When ε-ZrH2 in I4/mmm is calculated with r²SCAN, the V/N is 9.2 Å³ per atom. In experiments on ZrH2 (I4/mmm), the volume is 9.09 Å³/atom (diffraction).
We ran r²SCAN on URuH₆ in R3̄m, No. 166 and found that its distance between the nearest ruthenium and hydrogen atoms is 1.67 angstrom and its distance between the nearest uranium and hydrogen atoms is 2.41 angstrom.
When the ZnB₂O₄ (010) surface in C2/c, No. 15 (terminated by 2 O, with Zn and 2 B beneath, from the bulk band edges) is calculated with HSE, the E_vac − E_VBM is 9.09 eV.
We ran r²SCAN on BaMgZn in P2₁/c, No. 14 and found that its σ_abs/V for a small spherical nanoparticle in water at λ = 400–700 nm is 28 μm²/μm³ and its σ_abs/V for a small spherical nanoparticle in water at λ = 700–1350 nm is 5.1 μm²/μm³.
When Bi₄HgS₇ in Cm, No. 8 is calculated with r2SCAN shifted to the HSE06 gap + spin-orbit coupling, the RI (long-wavelength limit) is 3.64, the ε_inf is 13.2, the 589 nm refractive index is 4.64, the birefringence in the long-wavelength limit is 0.429, the birefringence (λ = 589 nm) is 0.589 and the direct-transition absorption onset at α = 1 × 10⁴ cm⁻¹ is 1.28 eV.
When Ir2Ni2Ge3Si in Pm (+3% biaxial strain in the (010) plane, other dimensions held) is calculated with rSCAN, the DOS within ~0.2 eV of EF is 0.294 states/eV per atom.
We ran r²SCAN on Li₂AgSbS₄ in I4̄, No. 82 and found that its average self-force constant of Li is 42 N/m, its average self-force constant of Ag is 47 N/m, its average self-force constant of Sb is 288 N/m and its average self-force constant of S is 118 N/m.
When Sr7CuRu8F48 in P1 is calculated with HSE, the computed direct gap Eg^dir is 2.06 eV.
When MgZrZn₆ in Amm2, No. 38 is calculated with r²SCAN, the closest Zn–Zn contact distance is 2.61 angstrom, the distance between the nearest zirconium and zinc atoms is 2.80 angstrom and the distance between the nearest magnesium and zinc atoms is 2.81 angstrom.
When NaBa3NbO6 in R-3c is calculated with r²SCAN, the root mean square displacement (RMSD) of barium atoms along a single axis at 0 K is 3.6 pm and the root mean square displacement (RMSD) of barium atoms along a single axis at 300 K is 8.4 pm.
When interstitial Mg in cubic Y2O3 in Ia-3 (in the growth that favours it most) is calculated with r2SCAN with HSE06 band edges, the E_f(q = +2, EF = E_VBM) is -5.80 eV and the E_f(q = 0, EF = E_VBM) is 3.99 eV.
We ran r2SCAN+rVV10 on SbAs₂ in C2/m, No. 12 and found that its 5s-projected electron count per Sb site in the occupied bands is 1.8, its Sb 5s-band center vs. EF (occupied states) is -9.47 eV, its 5p-projected electron count per Sb site in the occupied bands is 3.1, its Sb 5p-band center vs. EF (occupied states) is -3.70 eV, its 4s-projected electron count per As site in the occupied bands is 1.8 and its As 4s-band center vs. EF (occupied states) is -11.20 eV.
When Cd₃MgO₄ in Pmmm, No. 47 is calculated with MACE-MPA-0 (machine-learned potential), the V/N is 12.7 Å³ per atom.
When Na2NiSe2 in Cmc21 is calculated with r2SCAN shifted to the HSE06 gap, the refractive index for 589 nm light polarised parallel to the a-axis is 3.13, the real part of the refractive index for E ∥ b at 589 nm is 2.39 and the index of refraction along c at a wavelength of 589 nm is 2.63.
We ran r²SCAN on HfMnRh₆ in P4/mmm, No. 123 and found that its bulk resistivity times mean free path along the axis where the product is largest is 11.6 ×10⁻¹⁶ Ω m².
When MgPt₃O₆ in Cmmm, No. 65 is calculated with r²SCAN, the lattice vibrational free energy at 50 K is 75 meV per atom, the lattice vibrational free energy at 100 K is 73 meV per atom, the lattice vibrational free energy at 200 K is 66 meV per atom, the lattice vibrational free energy at 298 K is 51 meV per atom, the lattice vibrational free energy at 600 K is -27 meV per atom and the lattice vibrational free energy at 1000 K is -185 meV per atom.
When SrCaPd2Zn in Imm2 is calculated with r²SCAN (remark: metallic, and in good metals electrons carry most of the heat), the B/G is 2.32, the compressional wave velocity is 4.03 km/s, the transverse acoustic velocity is 2.11 km/s, the mean acoustic wave velocity is 2.36 km/s, the characteristic Debye temperature Θ is 249 K and the minimum lattice thermal conductivity is 0.57 W/m-K.
We ran HSE on Mg₂BeSe₃ in Cc, No. 9 and found that its density is 3.564 g/cm³, its average nearest-neighbor distance is 2.353 angstrom, its a-axis length is 6.929 angstrom, its lattice parameter b is 12.16 angstrom, its c-axis length is 6.856 angstrom and its β (conventional cell) is 108.2 °.
We ran r²SCAN on fcc Pa and found that its average Bader volume per Pa atom is 25.1 Å³.
When Co₂Ge₃O₈ in C2/m, No. 12 is calculated with LDA, the maximum site-projected spin moment is 2.635 Bohr magnetons.
When Cs₃NbF₈ in P6₃mc, No. 186 is calculated with r²SCAN, the 5p-projected electron count per Cs site in the occupied bands is 5.9, the centre of gravity of the occupied Cs 5p states with respect to the top of the valence band is -5.52 eV, the 4d-projected electron count per Nb site in the occupied bands is 2.1, the centre of gravity of the occupied Nb 4d states with respect to the top of the valence band is -4.98 eV, the 2p-projected electron count per F site in the occupied bands is 5.6 and the centre of gravity of the occupied F 2p states with respect to the top of the valence band is -2.96 eV.
We ran r2SCAN+rVV10 on LuOBr in R3̄m, No. 166 and found that its ab-plane effective electron mass is 0.89 m_e.
We ran SCAN on Ca₂MgTiO₅ in Ima2, No. 46 and found that its density is 3.47 g/cm³.
When NH₄I in P4/nmm, No. 129 is calculated with r2SCAN+rVV10, the conduction-band density-of-states effective mass is 0.30 m_e, the conduction band effective density of states Nc at 300 K is 4.2e+18 per cm³, the gap to the next-higher conduction band is 0.37 eV, the hole effective mass is 1.2 m_e, the hole DOS effective mass is 2.7 m_e and the effective density of states at the valence band edge at 300 K is 1.1e+20 per cm³.
When O-site N (NO) in Mg₃Nb₂O₈ in Cmce, No. 64 (Wyckoff site 8f, x = 0, y = 0.0, z = 0.24) is calculated with r2SCAN with HSE06 band edges, the ZPL energy for electron capture by the 0 charge state is 3.80 eV, the Franck–Condon relaxation energy on electron trapping by the 0 charge state is 1.11 eV, the ⟨ħω⟩ (e⁻ capture, initial q = 0) is 68 meV, the lower-bound estimate of the Huang–Rhys parameter S for electron trapping in charge state 0 is 16.2, the classical CC-diagram barrier to nonradiative electron trapping by a defect of charge 0 is 1.64 eV and the peak photon energy emitted if electron capture by the 0 charge state is radiative is 2.69 eV.
When Zr₄ZnGa₃ in Pmm2, No. 25 is calculated with r²SCAN, the elastic shear modulus is 69.3 GPa, the elastic modulus is 174 GPa, the Poisson ratio (ν) is 0.26, the density is 6.91 g/cm³, the inverse volume compressibility is 119 GPa and the universal anisotropy index A^U is 1.4.
We ran r²SCAN on Ca₅Ga₆O₁₄ in Cmc2₁, No. 36 and found that its percentage of the positive CTE contribution offset by negative-Grüneisen modes at 300 K (r2SCAN) is 3 % and its fully quasi-harmonic mean linear thermal expansivity at T = 300 K computed with r2SCAN is 6.7 ppm/K.
When trigonal Te is calculated with r2SCAN + spin-orbit coupling (remark: The undoped crystal's own electrons and holes change the coefficient by 10 μV/K or more up to 10¹⁸ per cm³ at 300 K, up to 10¹⁹ at 600 K and up to 10²⁰ at 900 K, and the second set's often at heavier doping and lower temperature too. Those values hang on the gap, and on giving electrons and holes the same relaxation time. r2SCAN usually makes a gap too narrow. HSE06 gives these bands a gap of 0.37 eV), the Seebeck coefficient along a at zero doping and T = 300 K is -71 μV/K, the Seebeck coefficient along a at zero doping and T = 600 K is -33 μV/K, the Seebeck coefficient along a at zero doping and T = 900 K is 1 μV/K, the intrinsic Seebeck coefficient along the c axis at 300 K is -131 μV/K, the intrinsic Seebeck coefficient along the c axis at 600 K is 36 μV/K and the intrinsic Seebeck coefficient along the c axis at 900 K is 121 μV/K.
We ran r2SCAN+U+rVV10 on Mn2PdO6 in P-31m (at 600 K) and found that its median group velocity of heat-carrying phonons along the direction of highest thermal conductivity is 3.9 km/s and its median relaxation time τ of the heat carriers in the direction of maximum thermal conductivity is 9.4 ps.
We ran r²SCAN on Rb₃AgHg₂F₉ in P3̄m1, No. 164 and found that its electronic density of states N(EF) with SO coupling is 0.13 per eV per atom.
We ran r²SCAN on LaPt2P2 in P4/nmm and found that its σ_abs/V for a small spherical nanoparticle in water at λ = 400–700 nm is 14 μm²/μm³ and its σ_abs/V for a small spherical nanoparticle in water at λ = 700–1350 nm is 7.4 μm²/μm³.
When TlOsH₂Br₈ in C2/m, No. 12 is calculated with r2SCAN+rVV10, the Os-projected spin moment magnitude from a calculation with spin-orbit coupling is 1.47 Bohr magnetons.